Simulation summary

triclinic B₄BaHf₂O₁₂Pb (P-1); r2SCAN; mass per unit volume 6.13 g/cc; decomposition energy (negative if stable) 6 meV atom⁻¹; cohesive energy Ec 6.79 eV per atom
cubic Ba₄LaO₁₂Sn₃ (Im-3m); r2SCAN; average Bader volume of Ba 23.5 Å3; average Bader volume of La 16.4 Å3; average Bader volume of Sn 9.8 Å3; average Bader volume of O 14.3 Å3
orthorhombic GeNi₂Sr (Pmmn); r2SCAN; 44 component of the elastic stiffness tensor in Voigt notation 16.5 GPa; 55 component of the elastic stiffness tensor in Voigt notation 14.8 GPa; 66 component of the elastic stiffness tensor in Voigt notation 54.5 GPa
beta-Li2TiO3 (C2/c), at 300 K; r2SCAN; lattice thermal conductivity 3.0 W/(m·K); isotope-pure lattice thermal conductivity (LTC) 3.0 W/(m·K); lattice thermal conductivity of a polycrystal with 100 nm grains 2.7 W/(m·K); lattice component of thermal diffusivity 0.86 mm²/s; constant-volume heat capacity 3.51 MJ/(m³ K); mode-heat-capacity-weighted average anharmonic linewidth as a percentage of frequency 7.3 [expt.: thermal conductivity 3 W/(m K) (polycrystal, 300 K, laser flash diffusivity and heat capacity)]
orthorhombic La₂Se₅U (Pnma); r2SCAN+rVV10; mean Bader charge on lanthanum atoms 1.84 e; mean Bader charge on uranium atoms 1.99 e; mean Bader charge on selenium atoms -1.13 e
monoclinic Al₂Co₃NiPtTi₃ (Cm); r2SCAN; density of states within about 0.4 eV of the Fermi energy 0.600 states/eV per atom; spin polarization ratio near the Fermi energy 23.18 %; maximum site-projected spin moment 1.516 μ_B; energy of mixing ΔE_mix (reference states: Ti₃Co₃Pt₂Al₂ and Ti₃Co₃Ni₂Al₂, both in space group C2/m) -16.43 meV atom⁻¹
YMg(110) (Pm-3m) on top of TaC(100) (Fm-3m); r2SCAN+rVV10; interfacial work of separation 2.76 J/m^2; shortest film–substrate distance 2.25 Å; ΔΦ (film relative to the substrate) 0.08 eV
rhombohedral AlAu₄CaIn₂ (R-3m); r2SCAN; ρλ product along the least favorable axis 22.9 ×10⁻¹⁶ Ω m²
tetragonal AgCa₂Pt₃Sn₄ (P-4m2); r2SCAN; 400–700 nm absorption cross section per volume of a sphere in water in the small-particle limit 30 μm²/μm³; 700–1350 nm absorption cross section per volume of a sphere in water in the small-particle limit 5.9 μm²/μm³
monoclinic F₄ORe(20-1) surface (C2/c), top layer F, then OF, from the bulk band edges; r2SCAN+rVV10; surface EA 5.62 eV
triclinic Mg₂N₃Tc (P-1); r2SCAN shifted to the HSE06 gap; long-wavelength limit of the optical refractive index n∞ 2.82; ε∞ 7.95; refractive index at a wavelength of 589 nm 3.50; long-wavelength birefringence 0.521; birefringence at 589 nm 1.046; photon energy at which the direct absorption coefficient reaches 1 μm⁻¹ 1.99 eV
W6PtRh (P4/mmm), -2% uniaxial strain along [001]; PBEsol; volume per atom 15.2 Å³ per atom
Cs2SrCaCl6 (Fm-3m); BEEF-vdW; lowest ω_opt(Γ) (< 0 if imaginary) -31.66 cm-1
monoclinic LaMnO₆RuSr (Pc); r2SCAN+U; volume per atom 12.6 Å³ per atom
monoclinic C₂₁H₁₅FO₂S (P2₁); r2SCAN+rVV10 shifted to the HSE06 gap; photon energy at which the direct absorption coefficient reaches 1 μm⁻¹ 3.63 eV; theoretical offset of the absorption onset above the band gap 0.06 eV; photon energy at which the direct absorption coefficient reaches 10 μm⁻¹ 3.63 eV; α at 589 nm (direct transitions only) 0.00 per μm; ideal solar cell efficiency η (thickness L = 0.5 μm, direct absorption) 0.8 %
tetragonal BaCuFeO₅Y (P4mm), at T = 300 K; r2SCAN+U; single-grain lattice thermal conductivity κl (a axis, 100 nm grain) 4.6 W/(m·K); intragrain lattice thermal conductivity along b for a grain size of 100 nm 4.6 W/(m·K); grain-interior phonon thermal conductivity parallel to c at 100 nm grain size 1.5 W/(m·K)